DFT results

With a hybrid's calculation of manganese's light (HSE06 ΔSCF on r2SCAN+U's structure, scaled to measurement), we obtain for cubic perovskite CsCaCl3 (Pm-3m) an emission energy Eem of Mn²⁺ of 2.25 eV.